Within r2SCAN meta-GGA, lithium metasilicate (space group C2/m, no. 12) is found to have a volume of 7 Å³/atom. In experiments on Li2SiO3 (Cmc21), the volume is 9.84 Å³/atom (diffraction).

Within r2SCAN meta-GGA, CuCoAlSe4 (space group P4122, no. 91) is found to have a volume of 19 Å³/atom.

ZrTi3S8 (space group R-3m, no. 166) was studied in GGA-PBEsol, where its volume equals 20 Å³/atom.

Within GFN1-xTB (tight binding), Pb4SSe2Te (space group F222, no. 22) (+1.5% biaxial strain in the (110) plane) is found to have a volume of 27 Å³/atom.

Within PET-OMat-S (machine-learned potential), MnNiSn (space group F-43m, no. 216) is found to have a volume of 17 Å³/atom.

Within r2SCAN+U, Mg3Cr2Si3O12 garnet is found to have a volume of 10 Å³/atom. Measurements on Mg3Cr2Si3O12 (Ia-3d) find a volume of 9.86 Å³/atom (diffraction).

Hf3CN2 (space group P-3m1, no. 164) was studied in r2SCAN meta-GGA, where its volume equals 12 Å³/atom.

Within r2SCAN meta-GGA, AlPO4 (space group C2/m) is found to have a volume of 15 Å³/atom. Experimentally, AlPO4 (P3121) has a volume of 12.89 Å³/atom (diffraction).

AuCu5P (space group P4/mmm, no. 123) was studied in PET-OMat-S (machine-learned potential), where its volume equals 14 Å³/atom.

Within r2SCAN meta-GGA, Cd4SSeTe2 (space group R3m, no. 160) (at 3 GPa) is found to have a volume of 24 Å³/atom.

Within PET-OMat-S+D3(BJ) (machine-learned potential), Ti2Sn3S5Se5 (space group Cm, no. 8) is found to have a volume of 22 Å³/atom.

Ba4LuIr3O12 (space group R-3m, no. 166) was studied in r2SCAN meta-GGA, where its volume equals 14 Å³/atom.

Within r2SCAN+rVV10, C30H24N4 (space group P-1) is found to have a volume of 9 Å³/atom.

CoPd4In3 (space group P2/m, no. 10) (+0.8% biaxial strain in the (001) plane) was studied in GGA-PBEsol, where its volume equals 16 Å³/atom.

Y3CuO (space group Cmcm, no. 63) was studied in r2SCAN meta-GGA, where its volume equals 20 Å³/atom.

Co2CuSn (space group Fm-3m) was studied in DFT-LDA, where its volume equals 12 Å³/atom.